Simulation summary

When SrMoON2 (P1) is calculated with HSE06, the computed band-gap energy is 1.75 eV.

We ran HSE06 on Cu2HgSnS4 (I-42m) (+1% uniaxial strain along [110]) and found that its computed band-gap energy is 0.70 eV. When unstrained Cu2HgSnS4 (I-42m) is measured, the band gap is 0.83 eV (powder, UV/Vis/NIR diffuse reflectance).

When PbHg4S5 (I4/mmm) (at 2 GPa) is calculated with GAM, the computed band-gap energy is 0.00 eV.

We ran optB88-vdW on InGa6As6Sb (R3m) and found that its computed band-gap energy is 0.00 eV.

When Cd8Mg2SeSTe8 (P1) (at 6 GPa) is calculated with HSE06, the computed band-gap energy is 2.05 eV.

When α-Zn2V2O7 is calculated with HSE06, the computed band-gap energy is 3.98 eV.

We ran B3LYP on Tl2O3 (Ia-3) and found that its computed band-gap energy is 0.42 eV. Experimentally, it has a band gap of 1.4 eV.

When RbCuCrCl6 (C2) is calculated with r2SCAN+U+rVV10, the computed band-gap energy is 0.93 eV.

When Ca3MnO4 (C2/m) is calculated with HSE06, the computed band-gap energy is 4.38 eV.

We ran HSE06 on the (110) face of Ra2LaOsO6 (Fm-3m) (9.1 Å thick film) (remark: not the ground state; doubtful) and found that its computed band-gap energy is 0.33 eV.

When Cd4S3 (R-3m) is calculated with PBEsol, the computed band-gap energy is 0.00 eV.

We ran PBEsol on Mn3Fe3Co2Ni4 (P2/m) (with the lattice vectors of Mn3Fe3Pt2Ni4) and found that its computed band-gap energy is 0.00 eV.

We ran HSE06 on the (11-20) face of HfCu2 (P6/mmm) (10.6 Å thick film) and found that its computed band-gap energy is 0.00 eV.

We ran r2SCAN+DMFT on the frontier bands at 600 K, paramagnetic on CrCl3 (C2/m) (at the r2SCAN+U+rVV10 geometry) and found that its computed band-gap energy is 5.10 eV. In the lab, it shows an optical gap of 3.1 eV (monoclinic layered, optical transmission).

When PdGe64 (R-3m) is calculated with HSE06, the computed band-gap energy is 0.43 eV.

We ran B3LYP on PtAs2 (Pa-3) (on the r2SCAN structure) and found that its computed band-gap energy is 0.84 eV. In experiments on it, the band gap is 0.8 eV (polycrystal, thermal gap, approximate, sintered sample, from 700-1000 K data, resistivity vs temperature).

When La3GdHf4O14 (R-3m) is calculated with HSE06, the computed band-gap energy is 5.69 eV.

When a random alloy of Lu1.3Bi0.7Sn2O7 (Fd-3m) is calculated with HSE06, the computed band-gap energy is 4.49 eV.

When Ba2CaWO6 (R-3) is calculated with HSE06, the computed band-gap energy is 4.36 eV. Measurements on Ba2CaWO6 (I4/m) find an optical gap of 3.6 eV (at room temperature, from the onset of optical absorption).

When Ti4CrMoPt2 (P4/mmm) is calculated with HSE06, the computed band-gap energy is 0.00 eV.

When C16H8Cl2Cu2N4O2 (P-1) is calculated with HSE06, the computed band-gap energy is 0.81 eV.

When SbGa3NAs3 (Pm) is calculated with OFR2, the computed band-gap energy is 0.00 eV.

When Fr2AgSbBr6 (Fm-3m) is calculated with HSE06, the computed band-gap energy is 1.51 eV.

We ran HSE06 on K4Au2SbAs (Amm2) and found that its computed band-gap energy is 1.51 eV.

We ran HSE06 on ScLiSSe (R3m) and found that its computed band-gap energy is 2.44 eV.

When Zr2P4O13S (C2) is calculated with HSE06, the computed band-gap energy is 3.76 eV.

We ran HSE06 on Li4Sm3YSe8 (R-3m) (remark: 4f levels left out) and found that its computed band-gap energy is 2.22 eV.

We ran mBEEF on LiAuH2 (R-3m) and found that its computed band-gap energy is 0.67 eV.

When AuBS2 (C2/c) is calculated with r2SCAN+rVV10, the computed band-gap energy is 1.58 eV.

We ran PBEsol on CsRb2Ag3As2 (R-3m) and found that its computed band-gap energy is 1.18 eV.

When CsP (P2_12_12_1) is calculated with HSE06, the computed band-gap energy is 1.51 eV.

We ran HSE06 on CsOH·3H2O (P2_1/c) and found that its computed band-gap energy is 6.51 eV.